Within PBEsol, O3-NaCoO2 (space group R-3m) is found to have a lowest ω_opt(Γ) (< 0 if imaginary) of 197.8 cm^-1, an average lattice thermal conductivity at room temperature of 35.12 W/m·K, a phonon thermal conductivity κph in the plane normal to c at room temperature of 46.18 W/m·K, a c-axis κ_lat at room temperature of 13.02 W/m·K and a directionally averaged lattice thermal conductivity at room temperature without isotope scattering of 35.15 W/m·K. Measurements on NaCoO2 (R-3m) find a thermal conductivity of 37 W/(m K) (in the basal plane, 300 K).